Calculated properties

compound & symmetry & case & functional & remark & result & experimental value \\
\hline
SnYbPb$_3$SrTe$_6$ & P3m1 & - & r2SCAN+rVV10 & - & bulk elastic modulus 44 GPa & - \\
CaMnCoC2 & I-4m2 & - & DFT-r2SCAN & - & atomic volume 12 Å³/atom & - \\
BaAl2O(BO3)2 & R32 & - & r2SCAN shifted to the HSE06 gap & - & long-wavelength refractive index 1.54; high-frequency relative permittivity 2.37; 589 nm refractive index 1.55; long-wavelength birefringence 0.042; birefringence at 589 nm 0.044; reciprocal dispersive power 68 & electronic permittivity 2.46 (in the basal plane, square of the refractive index at the longest measured wavelength) \\
PaMn$_{2}$Ga$_{2}$ & I4/mmm, tetragonal & - & DFT-r2SCAN & - & atomic volume 18 Å³/atom & - \\
Ru2P on Ge(111) & - & - & r2SCAN with HSE06 band edges & this method failed its lab check & electron injection barrier 0.57 eV; hole injection barrier 0.09 eV & - \\
Ti$_{3}$Fe$_{4}$Zn & P4/mmm, tetragonal & - & DFT-r2SCAN & - & N(E$_{F}$) 0.50 per eV per atom & - \\
AgZn$_{3}$GaS$_{5}$ & P1, triclinic & F dopant on a S site (FS), 1a (0.1, 0.13, 0.4) & DFT-HSE06 & - & ε(+/−) − E$_{v}$ 2.07 eV; E$_{c}$ − ε(+/−) 0.78 eV & - \\
SrIrSn & C2/m, monoclinic & - & DFT-r2SCAN & - & minimum Ir–Sn interatomic distance 2.64 angstrom; minimum Sr–Ir interatomic distance 2.93 angstrom & - \\
MoCrC & P2$_{1}$/c, monoclinic & - & DFT-r2SCAN & - & modulus of rigidity 124 GPa; Young's modulus 310 GPa; Poisson ratio 0.25; density 7.68 g/cm3; B 200 GPa; universal anisotropic index 0.27 & - \\
ZrMoO$_{5}$ & C2/c, monoclinic & electrons as charge carriers & r2SCAN+SOC & - & peak τ-scaled power factor σS²/τ at 300 K under the constraint abs(S) ≥ 100 μV K⁻¹ 6.2 ×10¹⁰ W/(m K² s) & - \\
LaRh3Si2 & P6/mmm & - & DFT-r2SCAN & - & modulus of rigidity 99.7 GPa; Young's modulus 252 GPa; Poisson ratio 0.26; density 8.40 g/cm3; B 178 GPa; universal anisotropic index 0.07 & - \\
La2RuZn3 & R-3m & neutral Zn-on-La antisite, 24-atom cell & DFT-r2SCAN & - & average nearest-neighbor outward relaxation at the defect site -0.062 angstrom; largest host-atom relaxation distance 0.297 angstrom & - \\
CaHfO$_{3}$ & R$\bar{3}$, rhombohedral & - & DFT-PBEsol & - & softest optical mode frequency at q = 0 (negative if unstable) 121.8 cm⁻¹; ε$_{∞}$ (isotropic average) 4.007; orientationally averaged refractive index in the long-wavelength limit 2.002; optical birefringence (extraordinary minus ordinary) -0.116 & - \\
TlFeBr$_{3}$ & Pnma, orthorhombic & - & r2SCAN+U+rVV10 & - & abs(m$_{spin}$) on Fe (SOC) 3.60 Bohr magnetons & - \\
beta-Ga$_{2}$O$_{3}$ & C2/m, monoclinic & defect pair of a N dopant on an O site and a Be dopant on a Ga site (NO–BeGa) & DFT-HSE06 & Be_Ga–N_O(+4) has rearranged away from the named sites; Be_Ga–N_O(+4) may not be converged; the host may rearrange around Be_Ga–N_O(+3); the host may rearrange around Be_Ga–N_O(+4) & ε(4+/3+) − E$_{v}$ 1.27 eV; E$_{c}$ − ε(4+/3+) 2.91 eV & - \\
TiRhIrGa & F-43m & - & DFT-r2SCAN & - & minimum Rh–Ga interatomic distance 2.65 angstrom; minimum Ti–Ir interatomic distance 2.65 angstrom & - \\